Calculated properties

Compound, Space group, Case, Theory, Mean atomic volume [Å^3/atom], expt.
gallium vanadate, R-3, -, r2SCAN+rVV10, 12.3, -
Cd6OS5, P-4m2, -, r2SCAN+rVV10, 23.2, -
Ir0.5Pd0.5F4, Fdd2, random solid solution, DFT (r2SCAN), 12.7, -
Ca3Ag2Ga2, Pbcm, -, DFT (r2SCAN), 24.1, -
RhPt2In4, C2/m, -, DFT (r2SCAN), 20.8, -
Ag4CuIn3, P3m1, -0.8% biaxial strain in the (11-20) plane, DFT (r2SCAN), 18.9, -
Co4PtPd2Ni3, P4mm, at 10 GPa, DFT (r2SCAN), 11.7, -
B4PAsSb2, Amm2, -, PET-MAD-S 1.6+D3(BJ) (machine-learned potential), 15.0, -
Cs5PTe, P4/mmm, -, r2SCAN+rVV10, 46.2, -
Cu2ScAlSe4, I-42m, +1% biaxial strain in the (001) plane, PET-MAD-S 1.6 (machine-learned potential), 22.9, -
Cu5In, R32, -, PET-MAD-S 1.6 (machine-learned potential), 13.0, -
NpTeCl, Pmmn, -, r2SCAN+rVV10, 35.4, -
Ga4NP2As, Pmm2, -, DFT (PBEsol), 18.2, -
Cu2Cr3NbS8, Pmna, -, DFT (r2SCAN), 17.5, -
K5InO4, P2/m, -, DFT (r2SCAN), 23.0, -
orthorhombic scandium tungstate, -, -, DFT (r2SCAN), 18.4, "volume 18.18 Å³/atom (200 K, diffraction)"